First-principles data

Within r²SCAN+rVV10, AlI3 (#14) is found to have a mean atomic volume of 40.9 Å³ per atom. Measurements on it find a volume of 41.17 Å³/atom (diffraction).